Formula, Space group, System, experiment, Functional, Remark, Result
Ru3Au5, P4/mmm, -, -, r²SCAN, -, calculated band gap 0.0 eV
Rb2CeErSe4, "P2/m, no. 10", -, -, r2SCAN+rVV10, -, electron density of states mass 1.5 m_e; effective density of conduction states at 300 K 4.7e+19 per cm³; distance to the next conduction band of its spin 0.00 eV; hole density of states mass 27 m_e; effective density of valence states at 300 K 3.5e+21 per cm³; distance to the next valence band of its spin 1.49 eV
K2GeTeO6, "R3, no. 146", -, -, r2SCAN shifted to the HSE06 gap, -, onset of direct absorption at 1 per μm 5.38 eV; calculated onset above band gap 0.59 eV; onset of direct absorption at 10 per μm 5.62 eV; direct absorption at 589 nm 0.00 per μm; efficiency of an ideal solar cell 0.5 μm thick by direct absorption 0.0 %
Tm3Os(001) surface, "Pnma, no. 62", Os termination above Tm, -, r²SCAN, -, work function 3.3 eV
K12BaY13BiS25, "P1, no. 1", -, -, HSE, -, calculated band gap with spin-orbit coupling 1.59 eV
Rb2Te5, C2/m, -, -, GGA-PBEsol, -, lowest optical phonon at the zone centre (negative if imaginary) 42.37 cm⁻¹
BaMg2Ga2N4, "Cm, no. 8", at 300 K, -, r²SCAN, -, frequency below which heat is carried in 100 nm grains (50%) 99 cm-1; frequency below which heat is carried in 100 nm grains (90%) 298 cm-1
scheelite-type LuVO4, I41/a, N on O's site, -, "r2SCAN, against HSE06's band edges", -, defect's classical barrier to capture 0.39 eV; peak energy of the acceptor's emission 1.19 eV
HgTaI6, "C2/m, no. 12", -, -, r2SCAN+rVV10, -, "sizes of spin moments (with spin-orbit coupling, Ta) 0.38 μB"
bixbyite In2O3, "Ia-3, no. 206", "Bi_In, site 24d at 0.28 0 0.25", -, r2SCAN with HSE06 band edges, further charges may be stable, zero phonon line (hole capture at charge +1) 1.54 eV; relaxation energy (hole capture at charge +1) 0.77 eV; mean phonon energy (hole capture at charge +1) 59 meV; lower bound on the Huang Rhys factor (hole capture at charge +1) 13.2; classical barrier to nonradiative capture (hole capture at charge +1) 0.19 eV; emission peak if radiative (hole capture at charge +1) 0.77 eV
V2ReCuAs2, "Imma, no. 74", -, -, HSE, -, density of states within about 0.4 eV of the Fermi level 0.356 states/eV per atom; highest zone-centre vibration of the computed cell 337.2 cm⁻¹
TaSe2, R-3m, -, TaSe2 (P63/mmc): volume = 21.67 Å³/atom (diffraction), HSE06+D3(BJ), -, volume 20 Å³/atom
Li2CdSnBr6, R3, +1.5% biaxial strain in the (10-10) plane, -, M06-SX, -, calculated smallest direct gap 3.861 eV
LaNi2Zn3, "P6/mmm, no. 191", -, -, r²SCAN, -, states at the Fermi level 0.67 per eV per atom
CuAl3P2Se2, "P-4m2, no. 115", electrons, -, HSE06 + SOC, -, highest power factor over relaxation time (300 K) 6.5 ×10¹⁰ W/(m K² s); highest power factor over relaxation time (600 K) 20 ×10¹⁰ W/(m K² s); highest power factor over relaxation time (900 K) 36 ×10¹⁰ W/(m K² s)
MnCl2, "P-3m1, no. 164", -, -, r2SCAN+U+rVV10, -, hole mass (in the ab plane) 1.9 m_e
ReCl3, R-3m, -, -, r2SCAN+rVV10, -, highest phonon frequency 399 cm-1; highest longitudinal phonon frequency at gamma 399 cm-1; mean phonon frequency 208 cm-1; Debye temperature of the mean phonon frequency 399 K; widest phonon gap 33 cm-1; zero point energy 38.7 meV/atom
IrCo2Ni2Al5(110) surface, "P4mm, no. 99", 6.1 Å film, -, HSE, doubtful, work function 5.0 eV
hexagonal GeO2, -, F_O-F_O, -, HSE, -, transition level above valence band (+2/0) 3.14 eV; transition level below conduction band (+2/0) 2.33 eV; transition level above valence band (0/-2) 5.36 eV; transition level below conduction band (0/-2) 0.10 eV
Li3Ac2InPb4, "P-4m2, no. 115", -, -, r²SCAN, -, mean interband ε2 from 800 to 2500 nm 18
LiCuP2, "C2/m, no. 12", -, -, sX-LDA, -, calculated band gap 0.3 eV
FeP3, "P-1, no. 2", -, -, r2SCAN + SOC, "The undoped crystal's own electrons and holes change the coefficient by 10 μV/K or more up to 10¹⁸ per cm³ at 600 K and up to 10¹⁹ at 900 K, and the second set's often at heavier doping and lower temperature too. Those values, of which some even have their sign reversed, hang on the gap, and on giving electrons and holes the same relaxation time. r2SCAN usually makes a gap too narrow", "undoped conductivity over relaxation time (best conducting, 600 K) 0.0030 ×10¹⁸ per Ω m s; undoped conductivity over relaxation time (best conducting, 900 K) 0.081 ×10¹⁸ per Ω m s; undoped conductivity over relaxation time (second, 600 K) 0.0014 ×10¹⁸ per Ω m s; undoped conductivity over relaxation time (second, 900 K) 0.039 ×10¹⁸ per Ω m s; undoped conductivity over relaxation time (third, 600 K) 0.00076 ×10¹⁸ per Ω m s; undoped conductivity over relaxation time (third, 900 K) 0.023 ×10¹⁸ per Ω m s"
RuRh5Pd2, "I4/mmm, no. 139", -, -, r²SCAN, -, width of hyperbolic range 0.00 eV; mean interband ε2 from 800 to 2500 nm 111
TlInUCl6, "P-31c, no. 163", -, -, r2SCAN+U, -, energy of formation -1.7 eV/atom
LaScNi2Sn2, "P-3m1, no. 164", -, -, r²SCAN, -, field gradient Vzz (La) -4.86 ×10²¹ V/m²; field gradient's asymmetry (La) 0.00; quadrupole coupling size (La) 24.2 MHz; highest NQR line (La) 5.19 MHz; field gradient Vzz (Sc) 1.50 ×10²¹ V/m²; field gradient's asymmetry (Sc) 0.00
RuPt2NiAl4, "I4/mmm, no. 139", "Ni_Ru⁰, 32-atom cell, from the pure elements", -, HSE, doubtful: it includes the strain energy of another functional's geometry, defect formation energy 1.0 eV
Sr2Mg2SeS3, "Pmm2, no. 25", -, -, MS1, -, volume 24 Å³/atom
Mg2PbGePAs3, "P1, no. 1", on the lattice of Mg2SnPbPAs3, -, GGA-PBEsol, without LO-TO splitting, top optical phonon 324 cm-1
Sr4Zr3TiO12, "P-1, no. 2", -, -, r²SCAN, without LO-TO splitting, top optical phonon 811 cm-1
Ca4AsP11, "P1, no. 1", +1% biaxial strain in the (100) plane, -, MACE-MPA-0 (machine-learned potential), -, "energy relative to the unstrained cell 0.829 meV/atom; mean in-plane stress, positive in tension 0.578 GPa"
Ni (110) (Fm-3m)/Pt2Si (101) (I4/mmm) stack, -, -, -, r2SCAN+rVV10, -, work of separation 3.80 J/m²; shortest distance across 2.34 Å; contact potential -0.74 eV
ZnInGaO4, "Cmcm, no. 63", Sn_In, -, HSE, -, transition level above valence band (+1/0) 2.72 eV; transition level below conduction band (+1/0) 0.02 eV